First-principles data

[MACE-MPA-0+D3(BJ) (machine-learned potential)] Be4Te3S in Pm: mean atomic volume = 21.2 A^3/atom
[r2SCAN+rVV10] monolayer BiOBr on ZrN(100): energy per unit area to separate the interface into unrelaxed slabs = 0.889 J/m2, out-of-plane spacing between the 2D layer and the electrode = 2.937 Å, work function Φ of the contact = 2.182 eV, sheet-induced vacuum level shift = 1.821 eV
[r2SCAN+U and HSE06] SrMgCr(PO4)2 in P-1: frequency of the highest polar LO mode = 1175 cm-1
[r2SCAN+rVV10] HgF2 in P3m1: mean atomic volume = 13.8 A^3/atom [lab value: HgF2 (Fm-3m): volume = 14.17 Å³/atom (diffraction)]
[DFT-r2SCAN] Mg2AuZn in P21/m: second-order elastic constant C11 = 131 GPa, second-order elastic constant C12 = 53.7 GPa, second-order elastic constant C13 = 43.2 GPa, second-order elastic constant C22 = 143 GPa, second-order elastic constant C23 = 43.2 GPa, second-order elastic constant C33 = 75.9 GPa
[r2SCAN+rVV10] Cs3AuTe in P21/m: EFG Vzz (Te) = 4.58 ×10²¹ V/m², quadrupole asymmetry parameter for tellurium = 0.91
[DFT-r2SCAN] SrEr2S4(001) in Pnma, terminated by S over S and Sr, from the bulk band edges (remark: 4f levels left out): surface ionisation energy = 6.01 eV
[r2SCAN+rVV10] K5PdAuO2 in P4/mmm: theoretical minimum vertical gap between the valence and conduction bands = 0.26 eV, theoretical band gap with SOC = 0.11 eV
[DFT-r2SCAN] Ti2Mo2C3 in C2/m: intraband plasma frequency = 4.00 eV, rms band velocity at the Fermi level = 4.46 ×10⁵ m/s, ρλ = 14.6 ×10⁻¹⁶ Ω m², smallest principal plasma frequency = 3.09 eV, max. plasma freq. = 4.45 eV, ρ × λ (best axis) = 12.0 ×10⁻¹⁶ Ω m²
[r2SCAN+rVV10] GaAlSb2 in R3m, at 600 K: a-axis lattice thermal conductivity = 17 W/m-K, lattice thermal conductivity along the b axis = 17 W/m-K, lattice thermal conductivity along the c axis = 16 W/m-K
[r2SCAN+rVV10] K6MnS4 in P63mc: cV(298 K) = 0.626 kJ/(kg K)
[DFT-HSE06] Mn3VTe4 in P63/mmc: theoretical minimum vertical gap between the valence and conduction bands = 1.61 eV
[DFT-r2SCAN] Na5GeP3 in P21/c: EFG Vzz (Ge) = -4.01 ×10²¹ V/m², quadrupole asymmetry parameter for germanium = 0.98, Ge NQCC (absolute value) = 19.0 MHz, highest Ge NQR frequency = 2.91 MHz
[DFT-r2SCAN] Ag3Zn5 in Cmmm: second-order elastic constant C11 = 112 GPa, second-order elastic constant C12 = 101 GPa, second-order elastic constant C13 = 102 GPa, second-order elastic constant C22 = 170 GPa, second-order elastic constant C23 = 41.3 GPa, second-order elastic constant C33 = 173 GPa
[r2SCAN + SOC] BaPdS2 in Cmcm (remark: The undoped crystal's own electrons and holes change the coefficient by 10 μV/K or more up to 10¹⁸ per cm³ at 300 K, up to 10¹⁹ at 600 K and up to 10²⁰ at 900 K, and the second set's often at heavier doping and lower temperature too. Those values, of which some even have their sign reversed, hang on the gap, and on giving electrons and holes the same relaxation time. r2SCAN usually makes a gap too narrow. HSE06 gives these bands a gap of 1.19 eV): undoped thermopower at 300 K with ∇T along a = -404 μV K⁻¹, undoped thermopower at 600 K with ∇T along a = -329 μV K⁻¹, undoped thermopower at 900 K with ∇T along a = -329 μV K⁻¹, Seebeck coefficient along b at zero doping and T = 300 K = -626 μV K⁻¹, Seebeck coefficient along b at zero doping and T = 600 K = -386 μV K⁻¹, Seebeck coefficient along b at zero doping and T = 900 K = -314 μV K⁻¹
[DFT-r2SCAN] Sr3WN3 in Cmcm: D(EF) = 0.34 per eV per atom
[DFT-r2SCAN] InGaZnO4 in R3m, +3% biaxial strain in the (11-20) plane: out-of-plane strain normal to (11-20) = -2.787 %
[DFT-r2SCAN] AgNb(AsO4)2 in P-3m1: formation enthalpy = -1.57 eV per atom
[DFT-r2SCAN] Ba2Cu4Zn5 in C2/m: 5p orbital population per Ba atom (occupied states) = 6.0, mean energy of the filled barium 5p states measured from the Fermi level = -13.72 eV, 3d orbital population per Cu atom (occupied states) = 9.8, mean energy of the filled copper 3d states measured from the Fermi level = -3.18 eV, 3d orbital population per Zn atom (occupied states) = 10, mean energy of the filled zinc 3d states measured from the Fermi level = -7.47 eV
[r2SCAN+rVV10] Na2MgIn3Te6 in R-3m: net spin moment = 0.00 μ_B/atom
[GW (G0W0@r2SCAN)] fergusonite LaNbO4 in C2/c: theoretical minimum vertical gap between the valence and conduction bands = 5.90 eV, Z factor at the valence band edge = 0.76, renormalisation factor Z at the conduction-band minimum = 0.81, theoretical band gap with SOC = 5.84 eV, theoretical lowest direct bandgap including spin-orbit interaction = 5.90 eV [lab value: optical gap = 4.35 eV (from a fit that allows for excitons, at an unstated temperature, by diffuse reflectance, on a powder), band gap = 4.35 eV (monoclinic fergusonite, powder, UV-vis diffuse reflectance)]
[DFT-r2SCAN] Mg4In15Sn in P4/mmm: 5p orbital population per Sn atom (occupied states) = 2.2, mean energy of the filled tin 5p states measured from the Fermi level = -3.21 eV
[r2SCAN + SOC] CaZnOSe in P63mc, conduction-band electrons: Seebeck coefficient at 300 K and a carrier concentration of 1e+18 cm⁻³ = -308 μV K⁻¹, Seebeck coefficient at 300 K and a carrier concentration of 1e+19 cm⁻³ = -132 μV K⁻¹, Seebeck coefficient at 300 K and a carrier concentration of 1e+20 cm⁻³ = -35 μV K⁻¹
[WC] Mg2YSi2 in P4/mmm: lowest optical-branch frequency at the BZ center (negative for an imaginary mode) = 146.0 cm-1
[DFT-r2SCAN] Gd2VO4(AsO4) in I-4m2, T/K = 300: size of cubic forces relative to harmonic forces in per cent for classical thermal motion = 15, percentage share of four-phonon interactions in the scattering of heat-conducting phonons = 5, coherence contribution to lattice thermal conductivity in percent = 3
[DFT-r2SCAN] CaCo6As4 in P-6m2: mean atomic volume = 13.3 A^3/atom
[DFT-r2SCAN] Sc2AuZn in P4/mmm: formation enthalpy = -0.65 eV per atom
[vdW-DF2] theta-Fe4Al13 in C2/m: spin moment of iron = 0.00 Bohr magnetons
[DFT-PBEsol] Cu2Ga3 in P-3m1, +2.25% uniaxial strain along [0001] (remark: without LO-TO splitting): top zone-centre optical mode = 212 cm-1
[DFT-HSE06] CrCo2Al in Fm-3m, +1% (001) biaxial strain: lowest optical-branch frequency at the BZ center (negative for an imaginary mode) = 238.5 cm-1
[PET-OMat-S (machine-learned potential)] Pb4Sn2S2Te3Se in C2: formation enthalpy = -0.42 eV per atom
[DFT-r2SCAN] GdB6 in Pm-3m, Gd-155 Moessbauer spectrometry: isomer shift δ at the Gd site referred to a source embedded in SmPd3 = 0.93 mm/s, eQV_zz(Gd) = 0.10 mm/s